Simulation summary

1. Ca2PtAlO6 (calcium platinum aluminum oxide) in P2_1/c: r²SCAN (remark: metallic, and in good metals electrons carry most of the heat) B/G ratio 2.16, longitudinal wave speed c_L 7.06 km/s, shear wave velocity 3.77 km/s, average speed of sound 4.22 km/s, Debye temperature 568 K, minimum lattice contribution to the thermal conductivity 1.7 W/m-K
2. Ge1 O4 Sr2 in Pna2_1: r²SCAN B/G ratio 1.89, longitudinal wave speed c_L 5.39 km/s, shear wave velocity 3.00 km/s, average speed of sound 3.34 km/s, Debye temperature 404 K, minimum lattice contribution to the thermal conductivity 1.0 W/m-K
3. intermetallic LaRh2Sn4 in Pnma: r²SCAN (remark: metallic, and in good metals electrons carry most of the heat) B/G ratio 2.12, longitudinal wave speed c_L 4.27 km/s, shear wave velocity 2.30 km/s, average speed of sound 2.57 km/s, Debye temperature 274 K, minimum lattice contribution to the thermal conductivity 0.63 W/m-K
4. Ho(CH3ON)2(HCO2)3 in C2: r²SCAN B/G ratio 2.46, longitudinal wave speed c_L 4.81 km/s, shear wave velocity 2.47 km/s, average speed of sound 2.77 km/s, Debye temperature 386 K, minimum lattice contribution to the thermal conductivity 1.2 W/m-K
5. intermetallic Mg4RhAu3 in P4/mmm: r²SCAN (remark: metallic, and in good metals electrons carry most of the heat) B/G ratio 2.35, longitudinal wave speed c_L 4.00 km/s, shear wave velocity 2.09 km/s, average speed of sound 2.33 km/s, Debye temperature 272 K, minimum lattice contribution to the thermal conductivity 0.69 W/m-K
6. La5AlSi2 in I4/mcm: r²SCAN (remark: metallic, and in good metals electrons carry most of the heat) B/G ratio 1.86, longitudinal wave speed c_L 3.75 km/s, shear wave velocity 2.10 km/s, average speed of sound 2.34 km/s, Debye temperature 225 K, minimum lattice contribution to the thermal conductivity 0.46 W/m-K
7. Pr3Au3Sb4 in I-43d: r2SCAN+rVV10 B/G ratio 1.93, longitudinal wave speed c_L 3.85 km/s, shear wave velocity 2.13 km/s, average speed of sound 2.37 km/s, Debye temperature 240 K, minimum lattice contribution to the thermal conductivity 0.52 W/m-K
8. BiCrIrO6 (bismuth chromium iridium oxide) in P4_2nm: r2SCAN+U B/G ratio 2.21, longitudinal wave speed c_L 5.84 km/s, shear wave velocity 3.10 km/s, average speed of sound 3.47 km/s, Debye temperature 456 K, minimum lattice contribution to the thermal conductivity 1.3 W/m-K
9. La2InTe (lanthanum indium telluride) in Cmcm: r2SCAN+rVV10 (remark: metallic, and in good metals electrons carry most of the heat) B/G ratio 1.96, longitudinal wave speed c_L 3.80 km/s, shear wave velocity 2.09 km/s, average speed of sound 2.33 km/s, Debye temperature 216 K, minimum lattice contribution to the thermal conductivity 0.43 W/m-K
10. intermetallic TiMn2Al5 in I4/mmm: r²SCAN (remark: metallic, and in good metals electrons carry most of the heat) B/G ratio 1.18, longitudinal wave speed c_L 7.56 km/s, shear wave velocity 4.77 km/s, average speed of sound 5.25 km/s, Debye temperature 640 K, minimum lattice contribution to the thermal conductivity 1.6 W/m-K
11. intermetallic Ba2Pd5In4 in Fmmm: r²SCAN (remark: metallic, and in good metals electrons carry most of the heat) B/G ratio 2.88, longitudinal wave speed c_L 3.59 km/s, shear wave velocity 1.75 km/s, average speed of sound 1.97 km/s, Debye temperature 203 K, minimum lattice contribution to the thermal conductivity 0.48 W/m-K
12. intermetallic La4Rh3 in I-43d: r²SCAN (remark: metallic, and in good metals electrons carry most of the heat) B/G ratio 3.51, longitudinal wave speed c_L 3.26 km/s, shear wave velocity 1.48 km/s, average speed of sound 1.67 km/s, Debye temperature 168 K, minimum lattice contribution to the thermal conductivity 0.39 W/m-K
13. V3BO6 in Pnma: r2SCAN+U B/G ratio 1.94, longitudinal wave speed c_L 8.67 km/s, shear wave velocity 4.79 km/s, average speed of sound 5.33 km/s, Debye temperature 746 K, minimum lattice contribution to the thermal conductivity 2.2 W/m-K
14. Cu2 Ge1 Mg1 Se4 in I-42m: r²SCAN B/G ratio 2.53, longitudinal wave speed c_L 4.41 km/s, shear wave velocity 2.25 km/s, average speed of sound 2.52 km/s, Debye temperature 265 K, minimum lattice contribution to the thermal conductivity 0.62 W/m-K
15. As1 S2 Sb2 in C2/m: r2SCAN+rVV10 B/G ratio 1.50, longitudinal wave speed c_L 3.50 km/s, shear wave velocity 2.08 km/s, average speed of sound 2.30 km/s, Debye temperature 236 K, minimum lattice contribution to the thermal conductivity 0.50 W/m-K
16. Sc4RhPt2 in R-3m: r²SCAN (remark: metallic, and in good metals electrons carry most of the heat) B/G ratio 2.34, longitudinal wave speed c_L 4.81 km/s, shear wave velocity 2.51 km/s, average speed of sound 2.81 km/s, Debye temperature 312 K, minimum lattice contribution to the thermal conductivity 0.76 W/m-K
17. ordered Sn0.25Ge0.75Te in Pmmm: r2SCAN+rVV10 B/G ratio 1.28, longitudinal wave speed c_L 4.06 km/s, shear wave velocity 2.51 km/s, average speed of sound 2.77 km/s, Debye temperature 272 K, minimum lattice contribution to the thermal conductivity 0.55 W/m-K [experiment: Sn0.25Ge0.75Te (alloy, R3m): longitudinal speed of sound = 3 km/s (resonant ultrasound spectroscopy), transverse speed of sound = 1.6 km/s (resonant ultrasound spectroscopy)]
18. LiCo5S8 in F-43m: r²SCAN (remark: metallic, and in good metals electrons carry most of the heat) B/G ratio 2.43, longitudinal wave speed c_L 5.92 km/s, shear wave velocity 3.05 km/s, average speed of sound 3.42 km/s, Debye temperature 410 K, minimum lattice contribution to the thermal conductivity 1.1 W/m-K
19. LaCrSi (lanthanum chromium silicide) in Pnma: r²SCAN B/G ratio 1.46, longitudinal wave speed c_L 4.91 km/s, shear wave velocity 2.94 km/s, average speed of sound 3.25 km/s, Debye temperature 345 K, minimum lattice contribution to the thermal conductivity 0.76 W/m-K
20. SrSn2Te3 in P-3m1: r2SCAN+rVV10 B/G ratio 1.63, longitudinal wave speed c_L 3.66 km/s, shear wave velocity 2.12 km/s, average speed of sound 2.36 km/s, Debye temperature 217 K, minimum lattice contribution to the thermal conductivity 0.42 W/m-K
21. Cr5Ge3C in P63/mcm: r²SCAN (remark: metallic, and in good metals electrons carry most of the heat) B/G ratio 0.97, longitudinal wave speed c_L 4.90 km/s, shear wave velocity 3.23 km/s, average speed of sound 3.54 km/s, Debye temperature 447 K, minimum lattice contribution to the thermal conductivity 1.1 W/m-K
22. TiHg in P4/mmm: r²SCAN (remark: metallic, and in good metals electrons carry most of the heat) B/G ratio 2.17, longitudinal wave speed c_L 4.06 km/s, shear wave velocity 2.17 km/s, average speed of sound 2.43 km/s, Debye temperature 273 K, minimum lattice contribution to the thermal conductivity 0.67 W/m-K
23. Ho2 O14 S2 Te2 Zn1 in P-1: r²SCAN B/G ratio 1.62, longitudinal wave speed c_L 4.21 km/s, shear wave velocity 2.45 km/s, average speed of sound 2.71 km/s, Debye temperature 340 K, minimum lattice contribution to the thermal conductivity 0.90 W/m-K
24. Ba2ScPt7As3 (barium scandium platinum arsenide) in I-4m2: r²SCAN (remark: metallic, and in good metals electrons carry most of the heat) B/G ratio 3.09, longitudinal wave speed c_L 3.78 km/s, shear wave velocity 1.80 km/s, average speed of sound 2.02 km/s, Debye temperature 222 K, minimum lattice contribution to the thermal conductivity 0.56 W/m-K
25. intermetallic Y3Pd2Pt in P2_1/m: r²SCAN (remark: metallic, and in good metals electrons carry most of the heat) B/G ratio 3.10, longitudinal wave speed c_L 4.05 km/s, shear wave velocity 1.93 km/s, average speed of sound 2.17 km/s, Debye temperature 229 K, minimum lattice contribution to the thermal conductivity 0.56 W/m-K
26. C5H15NO6P2 in P-1: r2SCAN+rVV10 B/G ratio 1.75, longitudinal wave speed c_L 3.70 km/s, shear wave velocity 2.11 km/s, average speed of sound 2.34 km/s, Debye temperature 343 K, minimum lattice contribution to the thermal conductivity 1.1 W/m-K
27. Ti6NS2 in C2/m: r²SCAN (remark: metallic, and in good metals electrons carry most of the heat) B/G ratio 1.92, longitudinal wave speed c_L 7.53 km/s, shear wave velocity 4.18 km/s, average speed of sound 4.65 km/s, Debye temperature 581 K, minimum lattice contribution to the thermal conductivity 1.6 W/m-K
28. Mo3PtGaN (molybdenum platinum gallium nitride) in P2_13: r²SCAN (remark: metallic, and in good metals electrons carry most of the heat) B/G ratio 2.43, longitudinal wave speed c_L 6.01 km/s, shear wave velocity 3.10 km/s, average speed of sound 3.47 km/s, Debye temperature 436 K, minimum lattice contribution to the thermal conductivity 1.2 W/m-K
29. C13H15N3O2S in P-1: r2SCAN+rVV10 B/G ratio 2.43, longitudinal wave speed c_L 3.95 km/s, shear wave velocity 2.04 km/s, average speed of sound 2.28 km/s, Debye temperature 323 K, minimum lattice contribution to the thermal conductivity 1.0 W/m-K
30. MoRu3 in Imm2: r²SCAN (remark: metallic, and in good metals electrons carry most of the heat) B/G ratio 1.86, longitudinal wave speed c_L 6.80 km/s, shear wave velocity 3.80 km/s, average speed of sound 4.23 km/s, Debye temperature 523 K, minimum lattice contribution to the thermal conductivity 1.4 W/m-K
31. intermetallic MgZrIrIn in F-43m: r²SCAN B/G ratio 2.57, longitudinal wave speed c_L 4.67 km/s, shear wave velocity 2.36 km/s, average speed of sound 2.65 km/s, Debye temperature 301 K, minimum lattice contribution to the thermal conductivity 0.76 W/m-K
32. NbNi3Pd2 in Cmmm: r²SCAN (remark: metallic, and in good metals electrons carry most of the heat) B/G ratio 2.52, longitudinal wave speed c_L 5.60 km/s, shear wave velocity 2.85 km/s, average speed of sound 3.20 km/s, Debye temperature 404 K, minimum lattice contribution to the thermal conductivity 1.1 W/m-K